Simulation summary

Fe4O5 in Cmcm / r²SCAN+U, Reuss's bound at 300 K / bulk modulus B: 179 GPa; vs experiment: bulk modulus 201 GPa (high-pressure Fe4O5, powder, 300 K, synchrotron XRD in diamond-anvil cell)